Calculated properties

With r²SCAN+rVV10, we obtain for Cu (111) on a LaB6 (111) (calcium hexaboride type) substrate a work of separation of 2.03 J/m², a work of adhesion (at most twice the metal's surface energy) of 2.03 J/m², a contact angle of 84 degrees and a spacing of 1.84 Å.
Calculations on a configurationally random alloy of Ta0.733W0.267B (space group Cmcm) with r2SCAN yield a formation energy of -0.75 eV/atom.
Calculations on NaGe3P3 (space group Pmc21) with HSE06 yield a calculated least direct gap of 2.14 eV.
Calculations on YMoO3 (space group Pnma) with r²SCAN+U yield a magnetisation of 0.00 T and a lead of parallel spins over the best other order of -59 meV per magnetic atom.
Calculations on BaFe2C2 (space group I4/mmm) ((001) biaxial strain, ε = +1.5%) with SOGGA yield a lowest optical phonon at the zone centre (negative if imaginary) of 93.26 cm⁻¹.
With r²SCAN+rVV10, we obtain for KOsH2Cl8 (space group P-1) a largest spin moment within a sphere of 1.60 μB.
With r2SCAN, we obtain for Co–Fe–B metallic glass (52 at.% Co, 36 at.% Fe and 12 at.% B) (remark: a learned potential made the glass) a density of 8.087 g/cm³, a mean coordination of 12.4, a mean bond length of 2.479 Å and a formation energy of 0.039 eV/atom.
Calculations on IrZn (space group P-6m2) with r2SCAN yield a volume of 13.8 Å³/atom.
With LDA, we obtain for a sheet of ZrPtSSe3 (space group Cm) (2 layers) (remark: doubtful) a surface electron affinity of 5.03 eV.
With r2SCAN, we obtain for Y3ZnGa2 (space group P-3m1) a states at the Fermi level of 0.52 per eV per atom.
With optB86b-vdW, we obtain for perovskite KNiF3 (space group Pm-3m) an isotropic shear modulus of 43.3 GPa, an isotropic Young's modulus of 111 GPa, an isotropic Poisson's ratio of 0.280, an elastic constant C11 of 161 GPa, an elastic constant C12 of 45.8 GPa and an elastic constant C13 of 45.8 GPa. When KNiF3 (Pm-3m) is measured, the shear modulus is 45.6 GPa (cubic perovskite, 298 K, Hill average of measured single-crystal elastic constants, ultrasonic pulse) and the Poisson's ratio is 0.273 (perovskite, 298 K, Hill average of measured single-crystal constants, ultrasonic pulse).
With r2SCAN, we obtain for LaRhAs (space group P63/mmc) (remark: metallic, and in good metals electrons carry most of the heat) a bulk over shear modulus of 4.04, a longitudinal sound speed of 4.27 km/s, a transverse sound speed of 1.84 km/s, a mean sound speed of 2.08 km/s, a Debye temperature of 221 K and a minimum lattice thermal conductivity of 0.56 W/(m K).
Calculations on the point defect Cd_Al (site 1 of 2) in GaAl3As4 (space group I-42m) (1 out of 12) with optB88-vdW (remark: doubtful) yield a net spin moment of the cell of 0.001 μB and a largest spin moment on one atom of 0.000 μB.
Calculations on gallium(III) selenide (space group C2/m) with r²SCAN and r²SCAN+rVV10 yield an electronic permittivity of 6.69, an ionic permittivity of 3.97, a refractive index of 2.59, a birefringence of 0.518, a reflectance below the gap of 0.196 and an electronic polarisability of 19.6 Å³ per formula unit. Experimentally, Ga2Se3 (F-43m) has a refractive index of 2.7 (Wemple-DiDomenico fit to the index from reflectance below the gap). Experimentally, Ga2Se3 (phase not stated) has an electronic permittivity of 8.9.
Calculations on a neutral Ga vacancy in Zr4IrGa (space group I422) (24-atom cell, from the pure elements) with r2SCAN yield a formation energy of 2.70 eV.
With r2SCAN, we obtain for Sc6Ge2PSe3 (space group C2/m) an interband ε2 (3 eV) of 9.7 and an interband ε2 (5 eV) of 8.4.
Calculations on manganese diboride (space group Pmmn) with r2SCAN (remark: metallic, and in good metals electrons carry most of the heat) yield a bulk over shear modulus of 1.16, a longitudinal sound speed of 9.92 km/s, a transverse sound speed of 6.29 km/s, a mean sound speed of 6.92 km/s, a Debye temperature of 1038 K and a minimum lattice thermal conductivity of 3.2 W/(m K). In experiments on MnB2 (P6/mmm), the Debye temperature is 630 K (calorimetric, low temperature, acoustic modes only convention, low-temperature heat capacity).
Calculations on clinopyroxene CaZnGe2O6 with r2SCAN yield a field gradient Vzz (Ca) of 3.01 ×10²¹ V/m², a field gradient's asymmetry (Ca) of 0.70, a quadrupole coupling size (Ca) of 2.97 MHz, a highest NQR line (Ca) of 0.603 MHz, a field gradient Vzz (Zn) of -0.76 ×10²¹ V/m² and a field gradient's asymmetry (Zn) of 0.77.
With r²SCAN+D4, we obtain for YGaI (space group P-3m1) a bulk modulus of 30 GPa.
Calculations on chalcopyrite Ga2SbAs with HSE06 yield a calculated least direct gap of 1.07 eV. In the lab, GaAs0.5Sb0.5 (alloy, F-43m) shows a band gap of 0.81 eV.
With HSE06, we obtain for NbVB6 (space group Cm) a lowest optical phonon at the zone centre (negative if imaginary) of 292.9 cm⁻¹.
With r2SCAN, we obtain for Ba2Pd4PtSn3 (space group P-4m2) a width of hyperbolic range of 0.00 eV and a mean interband ε2 from 800 to 2500 nm of 27.
Calculations on the neutral point defect V_Pt in Pt2Pd7 (space group P-31m) (supercell size: 27 atoms) with LDA yield a density of states within about 0.4 eV of the Fermi level of 1.683 states/eV per atom.
With r2SCAN, we obtain for La3ONSe2 (space group C2/m) a shear modulus of 26.9 GPa, a Young's modulus of 68.4 GPa, a Poisson ratio of 0.27, a density of 5.91 g/cm³, a hydrostatic bulk modulus of 34.4 GPa and a universal anisotropy index of 4.6.